{"compound": "AuCu3Ga4La2", "space_group": "P-4m2, #115", "method": "DFT-r2SCAN", "permittivity at 633 nm (ε1)": -5.9, "permittivity at 633 nm (ε2)": 17}
{"compound": "Be17Zr2", "space_group": "R-3m", "system": "Ti substituting for Zr, 1 in 4", "method": "vdW-DF3-opt1", "density of states within about 0.4 eV of the Fermi level [states/eV per atom]": 0.174}
{"compound": "Sc4RuCo", "space_group": "P4/mmm", "system": "+1.5% biaxial strain in the (001) plane, other dimensions held", "method": "DFT-r2SCAN", "net moment [μB/atom]": 0.17}
{"compound": "Cu3Pt2Sr", "space_group": "P6/mmm, #191", "method": "DFT-r2SCAN", "reflectance (450 nm) [%]": 48, "reflectance (550 nm) [%]": 51, "reflectance (633 nm) [%]": 57, "reflectance (650 nm) [%]": 59}
{"compound": "Al5Nb", "space_group": "R32, #155", "method": "DFT-HSE06", "remark": "without LO-TO splitting", "top optical phonon [cm-1]": 387}
{"compound": "Ba2PdZrO6", "space_group": "Fm-3m", "system": "at 600 K", "method": "DFT-r2SCAN", "frequency below which heat is carried (50%) [cm-1]": 78, "frequency below which heat is carried (90%) [cm-1]": 266}
{"compound": "LaS4Tl2Y", "space_group": "P2/m, #10", "system": "(001) plane strained biaxially by +2.4%, remaining dimensions unchanged", "method": "DFT-PBEsol", "energy relative to the unstrained cell [meV/atom]": 10.38, "mean in-plane stress, positive in tension [GPa]": 2.499}
{"compound": "Sr2SnO4 (strontium orthostannate)", "space_group": "Cmce, #64", "system": "under biaxial strain of -2% in the (100) plane", "method": "r2SCAN+D3(BJ)", "calculated smallest direct gap [eV]": 4.061, "experiment": "unstrained Sr2SnO4 (Cmce): optical gap 4.6 eV (roughly, at an unstated temperature, by optical absorption)"}
{"compound": "Hf2Ni4P4Zr", "space_group": "I-42m, #121", "method": "MACE-MPA-0 (machine-learned potential)", "remark": "without LO-TO splitting", "top optical phonon [cm-1]": 366}
{"compound": "EuRhGe3", "space_group": "I4mm", "method": "DFT-r2SCAN", "electrons per atom (filled shells, Eu 5d)": 1.8, "band centre from the Fermi level (filled shells, Eu 5d) [eV]": -3.55, "electrons per atom (filled shells, Eu 4f)": 6.8, "band centre from the Fermi level (filled shells, Eu 4f) [eV]": -0.40, "electrons per atom (filled shells, Rh 4d)": 8.4, "band centre from the Fermi level (filled shells, Rh 4d) [eV]": -3.00}
{"compound": "cubic ZrB12(111) on top of rhombohedral Al4C3(0001)", "method": "r2SCAN+rVV10 with HSE06 band edges", "remark": "this method failed a lab check: a barrier's change between two metals on one substrate", "electron barrier [eV]": 0.97, "hole barrier [eV]": 1.17}
{"compound": "bixbyite-structured Y2O3(110)/Pd(001) interface", "method": "r2SCAN+rVV10", "remark": "this method failed a lab check: a work of adhesion's change between two substrates", "work of separation [J/m²]": 1.62, "work of adhesion (at most twice the metal's surface energy) [J/m²]": 1.62, "contact angle [degrees]": 103}
{"compound": "Al3As5In2", "space_group": "I-4m2, #119", "method": "DFT-PBEsol", "elastic Debye temperature [K]": 307.6}
{"compound": "AsLaPd2Sn", "space_group": "P4/nmm, #129", "method": "DFT-r2SCAN", "colour CIELAB (L*)": 76, "colour CIELAB (a*)": -5, "colour CIELAB (b*)": 10, "colour CIELAB (C*)": 11}
{"compound": "Al5As4Ga3P4", "space_group": "P1, #1", "method": "DFT-PBEsol", "density of states within about 0.4 eV of the Fermi level [states/eV per atom]": 0.315}
{"compound": "NbCoAl2", "space_group": "P4/mmm", "method": "DFT-r2SCAN", "mean interband ε2 from 800 to 2500 nm": 35}
{"compound": "Cs2Na2NpTe4", "space_group": "C2/m, #12", "method": "r2SCAN+rVV10", "band centre from the valence band top (filled shells, Te 5s) [eV]": -9.63, "electrons per atom (filled shells, Te 5p)": 4.8, "band centre from the valence band top (filled shells, Te 5p) [eV]": -1.05}
{"compound": "wurtzite-derived Mg2N3P", "system": "under biaxial strain of +1.2% in the (100) plane", "method": "MACE-MPA-0 (machine-learned potential)", "volume [Å³/atom]": 11.2, "experiment": "unstrained Mg2N3P (Cmc21): volume 10.87 Å³/atom (diffraction)"}
{"compound": "double perovskite O6SbScSr2", "space_group": "P21/c, #14", "system": "missing oxygen atom, on the 4e position, fractional coordinates 0.31, 0.23, 0.03", "method": "DFT-HSE06", "remark": "further charges may be stable", "transition level above valence band (+2/0) [eV]": 2.66, "transition level below conduction band (+2/0) [eV]": 3.05}
{"compound": "Tb0.75Nb0.25B2", "space_group": "P6/mmm, #191", "system": "randomly mixed alloy", "method": "DFT-r2SCAN", "energy of formation [eV/atom]": -0.67}
{"compound": "B2Br5Cl", "space_group": "Pm, #6", "system": "external pressure of 4 GPa", "method": "HSE06+D3", "calculated band gap [eV]": 4.47}
{"compound": "Ti2Pd2InGa", "space_group": "P-6m2", "method": "DFT-r2SCAN", "lattice constant a [Å]": 4.534, "lattice constant c [Å]": 5.460, "density [g/cm³]": 8.423, "mean distance to the nearest neighbour [Å]": 2.631}
{"compound": "BaGaH5", "space_group": "P21", "method": "DFT-r2SCAN", "hole mass (along b) [m_e]": 0.86, "hole mass (at 4° from a) [m_e]": 1.1, "hole mass (at 4° from the normal to the ab plane) [m_e]": 1.4}
{"compound": "BO8PPb4", "space_group": "P21/c, #14", "system": "missing phosphorus atom, in the growth environment that most promotes this defect", "method": "r2SCAN with HSE06 band edges", "formation energy with Fermi level at valence band top (charge +2) [eV]": 1.90, "formation energy with Fermi level at valence band top (charge 0) [eV]": 4.42, "formation energy with Fermi level at valence band top (charge -1) [eV]": 6.00, "formation energy with Fermi level at valence band top (charge -2) [eV]": 7.96, "formation energy with Fermi level at valence band top (charge -3) [eV]": 9.79, "formation energy with Fermi level at valence band top (charge -4) [eV]": 11.42}
{"compound": "L10 IrTi", "method": "DFT-r2SCAN", "remark": "metallic, and in good metals electrons carry most of the heat", "bulk over shear modulus": 2.72, "longitudinal sound speed [km/s]": 5.23, "transverse sound speed [km/s]": 2.60, "mean sound speed [km/s]": 2.91, "Debye temperature [K]": 353, "minimum lattice thermal conductivity [W/(m K)]": 0.96}
{"compound": "MgHg3Se4", "space_group": "Pm-3m", "method": "PET-OMat-S (machine-learned potential)", "energy of formation [eV/atom]": -0.31}
{"compound": "BeS2Se2Zn3", "space_group": "Cmm2, #35", "system": "under biaxial strain of +0.5% in the (001) plane", "method": "DFT-r2SCAN", "lowest optical phonon at the zone centre (negative if imaginary) [cm⁻¹]": 83.44, "mean electronic relative permittivity": 5.743, "long-wavelength refractive index (mean over directions)": 2.397}
{"compound": "CsCo2As2", "space_group": "I4/mmm", "method": "DFT-r2SCAN", "field gradient Vzz (Cs) [×10²¹ V/m²]": -11.3, "field gradient's asymmetry (Cs)": 0.00, "quadrupole coupling size (Cs) [MHz]": 0.935, "highest NQR line (Cs) [MHz]": 0.200, "field gradient Vzz (Co) [×10²¹ V/m²]": -1.62, "field gradient's asymmetry (Co)": 0.00}
{"compound": "Ba3CrO9Ta2", "space_group": "P-3m1, #164", "system": "uniaxial [0001] strain of -2%", "method": "DFT-PBEsol", "volume [Å³/atom]": 12.9}
{"compound": "MgS/GaSb0.1875As0.8125 interface on GaAs(110)", "method": "HSE06 + spin-orbit coupling", "remark": "this method failed a lab check: barrier for electrons", "electron barrier from the first layer into the second [eV]": -0.498}
{"compound": "scheelite gadolinium niobate", "system": "under biaxial strain of +2.4% in the (001) plane", "method": "DFT-HSE06", "net moment [μB/atom]": 1.17}
{"compound": "Ni7Sc", "space_group": "Fm-3m, #225", "method": "DFT-r2SCAN", "mean Bader charge (Sc) [e]": 1.44, "mean Bader charge (Ni) [e]": -0.21}